Calculated properties

| crystal | symmetry | case | method | remark | result | measured |
|---|---|---|---|---|---|---|
| Y3Sc2Al2N7 | R-3m | - | DFT (r2SCAN) | - | hole mass (harmonic mean over directions) 0.473 m_e | - |
| Ca₄BiS₂Cl | I4/mmm | - | WC | - | hole mass (harmonic mean over directions) 0.340 m_e; shear modulus (Hill average) 29.49 GPa; Young's modulus (Hill average) 72.86 GPa; elastic constant C11 108.2 GPa; elastic constant C12 15.84 GPa | - |
| SnGe₃Se₂Te₂ | R3m | - | rev-vdW-DF2 | doubtful | hole mass (harmonic mean over directions) 0.195 m_e | - |
| TlGeSbI6 | P312 | - | revTPSS | - | hole mass (harmonic mean over directions) 0.404 m_e | - |
| Mg₆Te₅Se | C2/m | - | TASK | doubtful | hole mass (harmonic mean over directions) 0.392 m_e | - |
| CsKH2I4 | I422 | - | WC | - | hole mass (harmonic mean over directions) 0.916 m_e | - |
| SiCl4 | I-43m | at 1 GPa | MN15-L | - | hole mass (harmonic mean over directions) 1.872 m_e | - |
| CsRbTeSe | P3m1 | - | DFT-PBEsol | doubtful | hole mass (harmonic mean over directions) 1.338 m_e | - |
| Pb₆S₂SeTe₃ | C2/m | - | DFT-PBEsol | doubtful | hole mass (harmonic mean over directions) 0.106 m_e | - |
| TiMo₂S₈ | P-3m1 | constrained to the ZrMo₂S₈ lattice | rev-vdW-DF2 | doubtful: the gap is so narrow that the bands may be inverted | hole mass (harmonic mean over directions) 0.792 m_e | - |
| CaZrN₂O₈ | P-3 | - | AK13 | doubtful | hole mass (harmonic mean over directions) 2.128 m_e | - |
| KHgN₃O₆ | R3 | - | hybrid DFT (HSE06) | doubtful | hole mass (harmonic mean over directions) 1.363 m_e | - |
| Ba₂Ag₅LaSe₅S | Cm | - | BEEF-vdW | - | hole mass (harmonic mean over directions) 0.663 m_e | - |
| Na₂PtI₆ | R-3 | - | DFT (r2SCAN) | - | hole mass (harmonic mean over directions) 0.641 m_e | - |
| Na₂PbGeTe₃Se | Cm | - | DFT (r2SCAN) | - | hole mass (harmonic mean over directions) 0.503 m_e; highest zone-centre vibration of the computed cell 259.3 cm⁻¹; energy of mixing from Na2PbGeSe4 and Na2PbGeTe4 in the Cm structure -5.993 meV/atom | - |
| ordered GaI₀.₅Br₁.₅ | Cm | - | rVV10 | - | hole mass (harmonic mean over directions) 0.854 m_e; shear modulus (Hill average) 6.89 GPa; Young's modulus (Hill average) 17.84 GPa; highest zone-centre vibration of the computed cell 286.6 cm⁻¹; energy of mixing from GaI2 and GaBr2 in the C2/m structure 7.518 meV/atom; Poisson's ratio (Hill average) 0.294 | - |
| cadmium diarsenide | I4₁22 | (100) in-plane biaxial strain of -1.6% | GLLB-SC | doubtful | hole mass (harmonic mean over directions) 0.217 m_e | unstrained CdAs2 (I4122): hole mass 0.094 m_e (along c, cyclotron resonance) |
| MgZnMo2O8 | P2 | +0.75% shear strain between [010] and [001] | AM05 | doubtful: the differences between the cells may be largely numerical noise or rounding | hole mass (harmonic mean over directions) 2.265 m_e | - |
| chalcopyrite CuGaTe2 | I-42d | +3% uniaxial strain along [100] | TASK | - | hole mass (harmonic mean over directions) 0.219 m_e | CuGaTe2 (I-42d): hole mass 0.65 m_e (powder, doped, 300 K, density-of-states mass from measured Seebeck and Hall data) |
| C2Cl3N | Cmc21 | at 3 GPa | r²SCAN+D4 | - | hole mass (harmonic mean over directions) 1.825 m_e | - |
| ordered Mg₀.₂₅Zn₀.₇₅Se | Pm | - | vdW-DF2 | - | hole mass (harmonic mean over directions) 0.246 m_e | - |
| Ba2TlVO6 | R-3 | - | DFT (r2SCAN) | doubtful | hole mass (harmonic mean over directions) 0.786 m_e | - |
| Al₅NP₄ | I-4 | - | DFT-PBEsol | - | hole mass (harmonic mean over directions) 0.840 m_e; shear modulus (Hill average) 52.73 GPa; Young's modulus (Hill average) 134.9 GPa; elastic constant C11 160.1 GPa; elastic constant C12 65.17 GPa | - |
| Ac₂SH₄ | R-3m | - | DFT (LDA) | - | hole mass (harmonic mean over directions) 0.353 m_e; shear modulus (Hill average) 40.98 GPa; Young's modulus (Hill average) 103.8 GPa; elastic constant C11 151.6 GPa; elastic constant C12 49.30 GPa | - |
| ZnZrO3 | Pnma | - | optB88-vdW | - | hole mass (harmonic mean over directions) 1.018 m_e | - |
| ScSF | P4/nmm | - | DFT (LDA) | - | hole mass (harmonic mean over directions) 0.490 m_e | - |
| VCoGe | F-43m | - | DFT-PBEsol | doubtful | hole mass (harmonic mean over directions) 1.428 m_e | - |
| LiHfIrGe | F-43m | - | WC | - | hole mass (harmonic mean over directions) 0.633 m_e; shear modulus (Hill average) 74.11 GPa; Young's modulus (Hill average) 193.4 GPa; elastic constant C11 221.6 GPa; elastic constant C12 136.7 GPa | - |
| LaSH | P-6m2 | - | PBEsol+D3(BJ) | - | hole mass (harmonic mean over directions) 0.411 m_e | - |
| In3GaAl3N7 | Cm | - | DFT (r2SCAN) | - | hole mass (harmonic mean over directions) 0.885 m_e; energy of mixing from In4Al3N7 and Ga4Al3N7 in the Imm2 structure 18.67 meV/atom | - |
| silver tetrachlorogallate | I-4 | - | DFT (LDA) | doubtful: it relaxed to a cell whose proportions differ from the given one's by over 8% | hole mass (harmonic mean over directions) 1.626 m_e | - |
| Sc₂CF₂ | R-3m | - | optB88-vdW | doubtful | hole mass (harmonic mean over directions) 1.117 m_e | - |